DFT results

## Cd5TeSe4 in I-4m2
DD-r²SCANH with spin-orbit coupling results
theoretical band gap Eg: 1.41 eV
experiment: CdSe0.8Te0.2 (alloy, P63mc): band gap = 1.56 eV (film, optical absorption)

## HfZrO4 in Pc, monoclinic, (Sr_{Hf}–H_{i}) defect complex, an ordered alloy
HSE06 results
remark: the host may rearrange around Sr_Hf–H_i(+2); the host may rearrange around Sr_Hf(+2)
pairing energy (> 0 is attractive) for Fermi level at the host's own trapped hole's level: -0.04 eV

## KSn4(PO4)3 in R3c, rhombohedral, at 300 K
r²SCAN results
frequency below which phonons contribute 50% of κL in 100 nm grains: 30 cm⁻¹

## KZnBe2F8 in R-3, rhombohedral
r²SCAN results
saturation magnetisation μ_0M_s: 0.081 T
spin polarization ratio at the Fermi level: -100 %

## Mn2SiO4 in Pnma, orthorhombic
r²SCAN+D4 results
heat of formation: -2.47 eV per atom
experiment: formation enthalpy = -1734 kJ/mol (tephroite, 298 K)

## SbS in P-3m1, trigonal, holes
HSE06 with spin–orbit coupling results
Seebeck coefficient at 900 K and a carrier concentration of 1e+18 cm⁻³: -17 μV/K
Seebeck coefficient at 900 K and a carrier concentration of 1e+19 cm⁻³: -12 μV/K
Seebeck coefficient at 900 K and a carrier concentration of 1e+20 cm⁻³: 42 μV/K
Seebeck coefficient at 900 K and a carrier concentration of 1e+21 cm⁻³: 42 μV/K

## HfZrTaN3 in C2/c, monoclinic
vdW-DF3-opt2 results
density of states within about 0.4 eV of the Fermi energy: 0.357 states/eV per atom

## Ni2RhIr in Cm, monoclinic
r²SCAN results
elastic tensor component C44: 153 GPa
elastic tensor component C55: 105 GPa
elastic tensor component C66: 111 GPa
elastic tensor component C15: 16.8 GPa
elastic tensor component C25: 16.4 GPa
elastic tensor component C35: -54.6 GPa

## amorphous Ge38Ga6S33Se23
r²SCAN+D3 results
remark: a learned potential made the glass
formation energy: -0.258 eV per atom

## BeHgCdSe3 in Imm2, orthorhombic
r²SCAN+rVV10 results
theoretical band gap Eg: 0.82 eV

## CaLaYO4 in Pnma, orthorhombic
r²SCAN results
crystal density: 5.38 g/cm3
energy above the convex hull of competing phases: 48 meV per atom
cohesive energy: 6.64 eV per atom

## Pb5TeO8 in P21/c
r²SCAN results
⟨V_Bader⟩(Pb): 24.3 Å3
⟨V_Bader⟩(Te): 8.6 Å3
⟨V_Bader⟩(O): 14.2 Å3

## Cu6MgAl in Fm-3m, cubic
mBEEF results
density of states within about 0.2 eV of the Fermi energy: 0.289 states/eV per atom

## NaBaHgBi in F-43m, cubic, neutral Ba_{i}, 32-atom cell
optB88-vdW results
theoretical widest DOS gap near the Fermi level EF: 0.428 eV
theoretical HOMO-LUMO gap: 0.000 eV

## BiInSeS2 in P21/m, holes
r²SCAN with spin–orbit coupling results
remark: The undoped crystal's own electrons and holes change the coefficient by 10 μV/K or more up to 10¹⁸ per cm³ at 900 K, and the second set's often at heavier doping and lower temperature too. Those values hang on the gap, and on giving electrons and holes the same relaxation time. r2SCAN usually makes a gap too narrow. HSE06 gives these bands a gap of 1.35 eV
Seebeck coefficient at 600 K and a carrier concentration of 1e+18 cm⁻³: 752 μV/K
Seebeck coefficient at 600 K and a carrier concentration of 1e+19 cm⁻³: 554 μV/K
Seebeck coefficient at 600 K and a carrier concentration of 1e+20 cm⁻³: 356 μV/K
Seebeck coefficient at 600 K and a carrier concentration of 1e+21 cm⁻³: 161 μV/K

## Sc3RuAu2 in P4/mmm, tetragonal
r²SCAN results
density of states at the Fermi level with spin-orbit coupling: 0.49 per eV per atom

## Li7MgBi in P3m1, (0001) surface
RPBE results
ΔE_N (RPBE): -0.48 eV

## SrCaPd4Ge2 in P-6m2, hexagonal
r²SCAN results
imaginary part of the dielectric constant due to interband transitions at 3 eV: 5.0
imaginary part of the dielectric constant due to interband transitions at 5 eV: 5.7

## ScTiAl in P63/mmc, hexagonal
r²SCAN results
optical dielectric constant (real part, 633 nm): -1.7
dielectric loss factor ε″ at 633 nm wavelength: 22

## Ce2MnO4 in Fd-3m
r²SCAN+U results
VB1–VB2 splitting in the spin channel of the VBM: 0.12 eV

## Sr8As2N3 in C2/m, monoclinic
r²SCAN+rVV10 results
electron population outside the atomic regions per formula unit: 0.28

## PdBr4Cl in P-1, triclinic
r²SCAN+rVV10 results
density-of-states mass of conduction electrons: 7.5 mₑ
effective DOS Nc (T = 300 K): 5.1e+20 cm^-3
ΔE to next CB (same spin): 0.00 eV
valence-band hole effective mass: 9.9 mₑ
hole DOS effective mass: 8.7 mₑ
NV (300 K): 6.4e+20 cm^-3

## La3Mg5Ag2 in P4/mbm, tetragonal
r²SCAN results
density of states at the Fermi level: 0.66 per eV per atom

## AlB2-type UB2
r²SCAN results
CIELAB lightness L*: 83
redness (a*): -2
color parameter b*: 5
chroma in the CIE L*a*b* colour space: 6

## LiAgNpCl6 in P-31c, trigonal
r²SCAN+rVV10 results
net magnetization: 0.00 μB/atom

## ReSSe in Cm, monoclinic
r²SCAN+D3(BJ) results
theoretical band gap Eg: 0.00 eV
experiment: ReSSe (alloy, P-1): optical gap = 1.39 eV (exciton peak in optical absorption)

## FrTlF2 in C2/m, monoclinic
HSE06 results
theoretical direct gap Eg^dir: 4.77 eV
theoretical band gap with SOC: 4.53 eV
theoretical spin-orbit-corrected direct band-gap energy: 4.63 eV

## MgZn7Se8 in F-43m, cubic
r²SCAN results
remark: without LO-TO splitting
ω_max(Γ): 311 cm⁻¹

## LiAgBr2 in P-4m2, tetragonal
HSE06 results
theoretical band gap Eg: 3.68 eV

## LaV2O6(IO3) in Pbcm, orthorhombic
r²SCAN results
density-of-states mass of conduction electrons: 14 mₑ
effective DOS Nc (T = 300 K): 1.3e+21 cm^-3
energy separation to the next conduction band: 0.00 eV
valence-band hole effective mass: 5.4 mₑ
hole DOS effective mass: 5.3 mₑ
NV (300 K): 3e+20 cm^-3

## Mn6Ga2N in P4/mmm
r²SCAN results
imaginary part of the dielectric constant due to interband transitions at 3 eV: 15
imaginary part of the dielectric constant due to interband transitions at 5 eV: 8.4

## TiTaN2 in P4/mmm, dilute Rh solute
r²SCAN results
remark: it replaces Ta; with a chemical potential of -1.56 eV for the replaced atom
solution energy E_sol (elemental solute reference): 1.69 eV